DFT results

Na2TlMnO4 (No. 10) by r2SCAN+U -> electron effective mass 1.70 electron masses
Sc6Pt4AlGa (C2/m) by DFT-HSE06 -> volume 19 Å³ per atom
CaO(100) [Fm-3m]/In2Ge2O7(010) [C2/m] heterostructure by r2SCAN+rVV10 with HSE06 band edges -> valence offset (film less substrate) 1.34 eV, conduction offset (film less substrate) 2.78 eV
ordered Ta0.75Nb0.25Mo2 (No. 71) by DFT-r2SCAN -> volume 16 Å³ per atom
YRuRhSi2 (No. 119) by DFT-r2SCAN -> field gradient Vzz (Rh) 2.89 ×10²¹ V/m², field gradient's asymmetry (Rh) 0.00, field gradient Vzz (Si) -1.44 ×10²¹ V/m², field gradient's asymmetry (Si) 0.96
magnesium thioaluminate (No. 166), antisite S on the Al sublattice by DFT-HSE06 -> transition level above valence band (-2/-3) 2.11 eV, transition level below conduction band (-2/-3) 0.87 eV
Hf3NbRu4 (No. 47) by DFT-r2SCAN -> shear modulus 95.3 GPa, Young's modulus 250 GPa, Poisson ratio 0.31, density 12.9 g/cm³, hydrostatic bulk modulus 218 GPa, universal anisotropy index 0.12
Nb2CrB2 (No. 127), (110) surface, outermost layer half a plane of Nb, subsurface 2 Cr and, on the other side, outermost layer half a plane of Nb, subsurface B by DFT-r2SCAN -> mean surface energy 3.48 J/m², mean tensile surface stress averaged over directions 1.8 N/m
Nb4O5 (No. 137), biaxial ε∥ = -0.8%, (110) plane by PBEsol+DMFT -> largest lasting moment of a d shell in the paramagnet 0.093 μB, largest instantaneous moment of a d shell 1.575 μB, mass enhancement of the quasiparticles 1.137
CaLaTe2 (No. 194) by r2SCAN+rVV10 -> resistivity times mean free path along worst axis 272 ×10⁻¹⁶ Ω m²
ordered Zr0.5Ti1.5Mn (No. 123) by DFT-r2SCAN -> absorption of a small sphere in water (400 to 700 nm) 11 μm²/μm³, absorption of a small sphere in water (700 to 1350 nm) 4.6 μm²/μm³
KCeSiS4 (No. 11) by DFT-HSE06 -> calculated least direct gap 3.29 eV; vs measured: optical gap = 2.68 eV (powder, diffuse reflectance)
K2SrCd2Te4 (No. 12), biaxial ε∥ = -1.6%, (010) plane by PET-OMat-S (machine-learned potential) -> energy relative to the unstrained cell 2.086 meV/atom, mean in-plane stress, positive in tension -0.563 GPa
ZnGaAlO4 (Imma), Zn vacancy by DD-RSH-CAM -> transition level above valence band (+4/+2) 1.83 eV, transition level below conduction band (+4/+2) 4.95 eV, transition level below conduction band (+2/+1) 4.80 eV, transition level above valence band (+1/-1) 2.41 eV, transition level below conduction band (+1/-1) 4.37 eV
potassium Kurrol's salt (KPO3) (No. 14) by DFT-r2SCAN -> energy above hull 0.0 meV/atom, cohesive energy 5.00 eV/atom, density 2.42 g/cm³; vs measured: KPO3 (phase not stated): density = 2.39 g/cm³
V4Cr (No. 166), [0001] axis strained uniaxially by -1% by DFT-r2SCAN -> lattice constant a 4.178 Å, lattice constant c 12.71 Å, density 6.632 g/cm³, mean distance to the nearest neighbour 2.495 Å, shortest distance from V to its first shell of neighbours 2.464 Å, longest distance from V to its first shell of neighbours 2.929 Å